{"formula": "CrAl3Mg2S8", "sg": "No. 166", "xc": "HSE06", "calculated E_g [eV]": 2.62}
{"formula": "BaNbO2N", "sg": "P4mm", "observed": "BaNbO2N (Pm-3m): band gap 2.0 eV (powder, diffuse reflectance)", "xc": "HSE06", "calculated E_g [eV]": 2.74}
{"formula": "Hg2CuCs3F9", "sg": "No. 12", "xc": "HSE06", "calculated E_g [eV]": 2.66}
{"formula": "HBr phase III", "sg": "Cmc21", "xc": "GW (G0W0@PBE)", "calculated E_g [eV]": 7.17}
{"formula": "C2H3N5O2", "sg": "No. 14", "xc": "HSE06", "calculated E_g [eV]": 4.82}
{"formula": "Ba2TlKBr6", "sg": "No. 146", "xc": "r2SCAN-L", "calculated E_g [eV]": 4.47}
{"formula": "Al3Cm3Si3O12N2", "sg": "No. 5", "xc": "HSE06", "calculated E_g [eV]": 5.01}
{"formula": "Ga6CuIr5", "sg": "No. 10", "xc": "r²SCAN", "calculated E_g [eV]": 0.00}
{"formula": "AgPF6", "sg": "No. 148", "xc": "HSE06", "calculated E_g [eV]": 5.67}
{"formula": "HfInBa2O6", "sg": "No. 225", "xc": "HSE06", "calculated E_g [eV]": 0.00}
{"formula": "Cu3As2O8", "sg": "No. 2", "xc": "r²SCAN", "calculated E_g [eV]": 1.43}
{"formula": "K2SeCl2F4", "sg": "No. 139", "xc": "HSE06", "calculated E_g [eV]": 3.61}
{"formula": "MoAs", "sg": "P-6m2", "case": "(11-20) surface, 5.0 Å film", "xc": "PBEsol+DMFT", "calculated E_g [eV]": 0.00}
{"formula": "Cu2GeS3", "sg": "No. 36", "case": "(010) surface, 9.6 Å thick layer", "observed": "bulk Cu2GeS3 (Cc): band gap 1.59 eV (exciton photoluminescence)", "xc": "PBEsol", "calculated E_g [eV]": 0.54}
{"formula": "CsCdInTe3", "sg": "C2/c", "case": "on the r2SCAN+rVV10 structure", "observed": "band gap 1.78 eV (monoclinic)", "xc": "PBE0", "calculated E_g [eV]": 2.75}
{"formula": "ordered ZnSe0.5Te0.5", "sg": "No. 160", "case": "R3m ordering, 50% unlike pairs", "observed": "ZnSe0.5Te0.5 (alloy, F-43m): band gap 2.12 eV", "xc": "HSE06", "calculated E_g [eV]": 1.51}